We ran a Pourbaix diagram (r2SCAN, with tabulated energies of ions and oxides) on Al2SnO5 (Cmcm) (pH: 7) and found that its driving force to decompose in water at pH 7 and 1.23 V is 0.11 eV per atom, its share of its atoms other than O and H that dissolve or leave as gas at pH 7 and 1.23 V is 0.00 % and its volume of the solids with oxygen that it turns into at pH 7 and 1.23 V, over its own is 1.5. When neodymium aluminum oxide perovskite (R-3c, no. 167) (pH: 7) is calculated with a Pourbaix diagram (r2SCAN, with tabulated energies of ions and oxides), the driving force to decompose in water at pH 7 and 1.23 V is 0.06 eV per atom and the share of its atoms other than O and H that dissolve or leave as gas at pH 7 and 1.23 V is 50 %.